trigonal ordered Ta<sub>1.5</sub>Nb<sub>0.5</sub>C (space group P3m1) was studied in DFT-PBEsol, where its B<sub>0</sub> equals 262 GPa.

Sr₂ThF₈ (space group I4/mmm) (without spin polarization) was studied in r2SCAN+rVV10, where its B<sub>0</sub> equals 53 GPa.

Within DFT-PBEsol, GaP (+2.4% biaxial strain in the (001) plane) is found to have a B<sub>0</sub> of 76 GPa. As measured, unstrained GaP (F-43m) has a bulk modulus of 88.7 GPa.

Within DFT-r2SCAN, cubic TiFeOsGe (space group F-43m) is found to have a B<sub>0</sub> of 250 GPa.